* rock-salt NbC (space group Fm-3m), +1.6% biaxial strain in the (110) plane: PBEsol atomic volume 11.3 A^3/atom [lab value: unstrained NbC (Fm-3m): volume = 11.16 Å³/atom (diffraction)]